According to r2SCAN, the Hf3Ge2 (001) surface (space group No. 127) (top layer 2 Hf, then HfGe2) has a vacuum work function of 3.83 eV. According to PBEsol, O on the N site in Ti4C3N (space group No. 221) (1-in-4 replacement) has a mean density of states in a window of roughly ±0.4 eV centred on EF of 0.259 states/eV per atom. According to r2SCAN, BaPtGeO6 (space group P312) has a modulus of rigidity of 39.8 GPa, a modulus of elasticity of 106 GPa, a transverse contraction ratio of 0.33, a theoretical density of 6.30 g/cm³, a bulk modulus of 94.7 GPa and an A^U of 1.4. At the PBEsol level, KTlCl2 (space group R-3m) shows a volume per atom of 31.2 Å³/atom. At the r2SCAN level, Ag2Au3In (space group No. 65) shows a D(EF) with spin-orbit interaction of 0.31 per eV per atom. According to HSE06, Rb2SrPbCl6 (space group No. 14) has a calculated minimum vertical gap between the valence and conduction bands of 5.46 eV, a calculated fundamental gap including spin–orbit effects of 4.54 eV and a calculated minimum direct band gap with spin-orbit coupling of 4.59 eV. According to the study of a defect in HSE06 (on r2SCAN's structures), N on the O site in KCuU2V2O12 (space group No. 7) has a depth of the defect donor level from the conduction band edge (HSE06 hybrid functional) of 2.15 eV, a defect acceptor ionization energy EA − EV calculated with HSE06 of 0.73 eV and an ionisation energy of the defect's deepest level with respect to the nearer band edge (HSE06) of 0.73 eV. According to r2SCAN+rVV10, Ca2InBi2 (space group No. 194) has a worst-axis resistivity scaling figure of merit ρ0 × λ of 27.0 ×10⁻¹⁶ Ω m². According to MACE-MPA-0 (machine-learned potential), CaAgMgSi2 (space group No. 119) has a volume per atom of 20.0 Å³/atom. At the r2SCAN+rVV10 shifted to the HSE06 gap level, FrCrTe2 (space group No. 160) shows a n∞ of 3.06, a high-frequency dielectric constant of 9.34, a refractive index at 589 nm of 3.20, a birefringence in the long-wavelength limit of 0.272, a refractive-index anisotropy at 589 nm of 0.278 and a direct absorption onset at α = 1 μm⁻¹ of 1.52 eV. At the r2SCAN level, Zr6RhGa2 (space group No. 189) shows a bare intraband plasma frequency ħω_p of 3.84 eV, a lowest bare plasma energy over all polarisations of 2.54 eV, an energy of the lowest plasmon mode of 15.96 eV, a solar absorptivity of the opaque material of 42 %, a luminous transmittance of a 10 nm thick film of 21 % and a spectral width of the indefinite-permittivity range of 0.00 eV. According to r2SCAN, CaZn2Ga4 (space group No. 12) has an imaginary dielectric function ε2 (interband only) at 0.5 eV of 29, an imaginary dielectric function ε2 (interband only) at 0.75 eV of 40, an imaginary dielectric function ε2 (interband only) at 1 eV of 47, an imaginary dielectric function ε2 (interband only) at 1.25 eV of 47, an imaginary dielectric function ε2 (interband only) at 1.5 eV of 48 and an imaginary dielectric function ε2 (interband only) at 2 eV of 36. At the r2SCAN level, NiRh6Zn (space group C2/m) shows a N(EF) of 0.86 per eV per atom. At the r2SCAN level, NbPt2 (space group No. 71) shows an optical reflectivity R at 450 nm of 54 %, an optical reflectivity R at 550 nm of 53 %, an optical reflectivity R at 633 nm of 57 % and an optical reflectivity R at 650 nm of 58 %. At the r2SCAN+U level, double perovskite Sr2CuTeO6 shows a band strength A of the most intense infrared absorption of 2011 km/mol per formula unit, a total IR intensity per unit volume of 53.34 km/mol per Å³, a fraction of the total IR intensity in the strongest line of 30 % and a frequency of the highest optical mode at q = 0 neglecting LO–TO splitting of 730 1/cm. In experiments on Sr2CuTeO6 (I4/m), the highest zone-centre phonon is 750.6 cm⁻¹ (polycrystal, 295 K, Raman). According to r2SCAN + spin-orbit coupling, C2H8N10O2 (space group P21/c) has a r2SCAN gap with SOC of 3.37 eV. At the r2SCAN level, the Tm13In2 (001) surface (space group No. 12) shows a specific surface energy of 1.06 J/m². At the r2SCAN + spin-orbit coupling level, Y12Co6Au (space group Im-3) shows an Y orbital moment for magnetization along the a axis of -0.003 μB, a Co orbital moment for magnetization along the a axis of 0.042 μB and an Au orbital moment for magnetization along the a axis of -0.004 μB. According to LDA, Cd3PbSe4 (space group No. 221) has an incompressibility of 72 GPa. At the r2SCAN level, BaPt2Sn (space group No. 59) shows an absorption cross section per unit volume of a small sphere in water from 400 to 700 nm of 24 μm²/μm³ and an absorption cross section per unit volume of a small sphere in water from 700 to 1350 nm of 4.1 μm²/μm³. According to r2SCAN+U, Mn2FeNbO6 (space group No. 146) has a calculated minimum vertical gap between the valence and conduction bands of 1.89 eV. According to r2SCAN, AuRh5Se8 (space group No. 216) has a ΔEf of -0.42 eV/atom. According to r2SCAN, Zn3TeO6 (space group No. 15) has an energy above the ground-state hull of 6 meV/atom, a cohesive energy Ec of 3.84 eV/atom, a theoretical density of 6.15 g/cm³ and a ΔHf (incl. SOC) of -1.459 eV/atom. At the r2SCAN level, HfMn8Al3 (space group P3m1) shows a mean Bader charge on hafnium atoms of 1.27 e, a mean Bader charge on manganese atoms of -0.39 e and a mean Bader charge on aluminum atoms of 0.61 e. According to r2SCAN, ZrRuAs (space group Pnma) has a closest Ru–As contact distance of 2.48 angstrom and a closest Zr–As contact distance of 2.82 angstrom. At the r2SCAN with HSE06 band edges level, a native F interstitial in YInF6 (space group No. 225) shows an emission linewidth at 300 K for electron capture by the 0 charge state of 1.02 eV. At the r2SCAN level, KNb4O6 (space group No. 123) shows an incompressibility of 197 GPa. At the r2SCAN+U level, Y4MgV3O12 (space group No. 2) shows a vibrational Helmholtz free energy at 50 K of 66 meV/atom, a vibrational Helmholtz free energy at 100 K of 65 meV/atom, a vibrational Helmholtz free energy at 200 K of 58 meV/atom, a vibrational Helmholtz free energy at 298 K of 43 meV/atom, a vibrational Helmholtz free energy at 600 K of -39 meV/atom and a vibrational Helmholtz free energy at 1000 K of -203 meV/atom. At the r2SCAN+rVV10 and r2SCAN level, antarcticite (CaCl2·6H2O) shows a Fröhlich coupling constant α for electrons of 3.17, an Eb (electron polaron) of 164 meV, an electron polaron mass of 0.90 m_e, a hole Fröhlich coupling constant of 8.30 and an average energy of the polar longitudinal-optic modes of 49 meV. At the SevenNet-0 (machine-learned potential) level, Ni5Al2 (space group No. 166) shows a ΔEf of -0.43 eV/atom. According to r2SCAN, SrIrZnGa2 (space group No. 123) has an optical reflectivity R at 450 nm of 44 %, an optical reflectivity R at 550 nm of 41 %, an optical reflectivity R at 633 nm of 39 % and an optical reflectivity R at 650 nm of 38 %. At the r2SCAN level, RuTe2 (space group No. 205) shows a Pugh ratio (K/G) of 1.41, a speed of longitudinal sound waves of 5.14 km/s, a transverse sound velocity of 3.10 km/s, a mean sound speed of 3.43 km/s, a Debye temperature θD of 363 K and a κL,min of 0.80 W/m·K.